DFT (r2SCAN) gives ZnCdO₂ in No. 4 a bulk modulus of 92 GPa. DFT (r2SCAN) gives Hf4GeAs3 in P-3m1 a bulk modulus of 132 GPa. MACE-MPA-0 (machine-learned potential) predicts that SnS2 in Fd-3m has a bulk modulus of 42 GPa. In experiments on SnS2 (P-3m1), the bulk modulus is 27.9 GPa. DFT (r2SCAN) gives YbAu2 in I4/mmm a bulk modulus of 87 GPa. DFT-PBEsol gives TaNi2Cu in I4/mmm a bulk modulus of 228 GPa. DFT (r2SCAN) predicts that YNiSi2 in Cmcm has a bulk modulus of 131 GPa. DFT-PBEsol gives Y₄AsBi₃ in No. 65 a bulk modulus of 65 GPa. DFT (r2SCAN) predicts that Pd3TeO6 in C2/m has a bulk modulus of 139 GPa. PET-OMat-S (machine-learned potential) gives GaZn₂EuSi in No. 107 a bulk modulus of 64 GPa. DFT (r2SCAN) predicts that Cu₃PO₄F₃ in No. 146 has a bulk modulus of 44 GPa. DFT (r2SCAN) gives CdCu₂SiS₄ in No. 121 a bulk modulus of 82 GPa. r²SCAN+rVV10 predicts that Sr₃SbAs in No. 59 has a bulk modulus of 36 GPa. DFT (r2SCAN) predicts that CeCuOS in P4/nmm has a bulk modulus of 88 GPa. r²SCAN+rVV10 predicts that Sn₂AuSeS₃ in No. 166 has a bulk modulus of 48 GPa. r²SCAN+U+rVV10 gives WFeCl₅ in No. 15 a bulk modulus of 21 GPa. DFT (r2SCAN) gives RhRuYGe₂ in No. 119 a bulk modulus of 148 GPa. r²SCAN0 gives YAB (yttrium aluminum borate) in No. 155 a bulk modulus of 216 GPa. r²SCAN+rVV10 predicts that silver metasilicate in No. 19 has a bulk modulus of 102 GPa. DFT (r2SCAN) predicts that Ca2Pd3Sn in R-3m has a bulk modulus of 92 GPa. DFT (r2SCAN) predicts that magnesium sulphide in No. 216 has a bulk modulus of 60 GPa. As measured, MgS (Fm-3m) has a bulk modulus of 78.9 GPa (powder, high-pressure equation of state). r²SCAN+rVV10 predicts that Ba₂As₂Se₅ in No. 4 has a bulk modulus of 30 GPa. DFT (r2SCAN) gives SnY₂LaC in No. 123 a bulk modulus of 78 GPa. DFT (r2SCAN) predicts that YMg4 in I4/m has a bulk modulus of 40 GPa. r²SCAN+rVV10 gives CuRb₃Se₂ in No. 167 a bulk modulus of 19 GPa. DFT (r2SCAN) gives Nb₂HgO₆ in No. 60 a bulk modulus of 128 GPa. PET-OMat-S (machine-learned potential) gives V₂Nb₂Si₄As₃P in No. 107 a bulk modulus of 155 GPa. DFT (r2SCAN) gives W₃Mn₁₁N₁₄ in No. 5 a bulk modulus of 128 GPa. DFT (r2SCAN) predicts that ZrAu in P4/nmm has a bulk modulus of 137 GPa. DFT (r2SCAN) predicts that KGeTaS₅ in No. 2 has a bulk modulus of 19 GPa. MACE-MPA-0 (machine-learned potential) predicts that PtYSiGe in No. 8 has a bulk modulus of 110 GPa. DFT (r2SCAN) predicts that Co9Ge4H2 in Fmm2 has a bulk modulus of 153 GPa. SevenNet-l3i5 (machine-learned potential) gives TlMgKF₄ in No. 107 a bulk modulus of 38 GPa.